Calculated properties

formula & symmetry & system & theory & remark & result & experiment \\
\hline
Ag1 Cu2 S4 Ta1 & P$\bar{4}$2m & (001)-oriented surface, outermost layer a half layer of Ag, subsurface 2 S, from the bulk band edges & hybrid DFT (HSE06) & - & surface ionization potential (IP) 4.79 eV & - \\
RaPuF6 & R-3m & - & DFT (r2SCAN) & - & Pu local moment 3.51 μB & - \\
TiSi$_{2}$ (021) [Cmcm] on rhombohedral KDyS$_{2}$ (10$\bar{1}$4), fit 2 & - & - & r2SCAN+rVV10 & this method failed a lab check: work of separation & work of separation 0.603 J/m² & - \\
orthorhombic YF$_{3}$ & Pnma & - & DFT (r2SCAN) & without LO-TO splitting & highest Γ-point phonon frequency 510 cm⁻¹ & highest zone-centre phonon 514 cm⁻¹ (295 K, polarized Raman) \\
F4 H6 N2 Si1 & P2$_{1}$/c & - & r2SCAN+rVV10 & - & cell volume per atom 8.6 Å3/atom & - \\
amorphous Zr64Ta36 oxide & - & - & r2SCAN+rVV10 & a learned potential made the glass; this method failed its lab check; its conductivities tend to be low & Allen–Feldman (AF) thermal conductivity at T = 300 K 0.891 W/(m·K); thermal diffusivity D at T = 300 K 0.363 mm²/s & - \\
KBiO2 & C2/c & - & DFT-PBEsol & - & frequency of the lowest Γ-point optical mode (negative values denote imaginary frequencies) 64.17 cm⁻¹; isotropic average of the lattice thermal conductivity tensor at 300 K 2.156 W/(m·K); isotopically pure lattice thermal conductivity κ$_{pure}$ at 300 K, averaged over x, y and z 2.159 W/(m·K) & - \\
Co1 Mo2 P4 V1 & P$\bar{3}$m1 & - & DFT (r2SCAN) & - & G 130 GPa; tensile modulus 317 GPa; lateral contraction ratio ν 0.22; crystal density 6.51 g/cm³; modulus of hydrostatic compression 181 GPa; universal anisotropy index A^U 0.48 & - \\